With r2SCAN+U, we obtain for MnScThO5 in C2/m a largest atomic magnetic moment of 3.31 Bohr magnetons, a μ_0M_s of 0.00 T and a min(E_non-FM) − EFM of -51 meV per magnetic atom.
With r2SCAN+U, we obtain for SrZnV(PO4)2 in P-1, #2 a largest atomic magnetic moment of 2.23 Bohr magnetons, a μ_0M_s of 0.00 T and a min(E_non-FM) − EFM of -45 meV per magnetic atom.
Calculations on CaCu2O3 in Cmmm with HSEsol yield a largest atomic magnetic moment of 0.66 Bohr magnetons, a μ_0M_s of 0.00 T and a min(E_non-FM) − EFM of -161 meV per magnetic atom. Experimentally, CaCu2O3 (orthorhombic pseudo-ladder, Pmmn) has an ordered moment of 0.2 μB (single crystal, for Cu, neutron diffraction).
With DFT-HSE06, we obtain for Ta2VO6 in P42/mnm a largest atomic magnetic moment of 2.18 Bohr magnetons, a μ_0M_s of 0.00 T and a min(E_non-FM) − EFM of -7 meV per magnetic atom.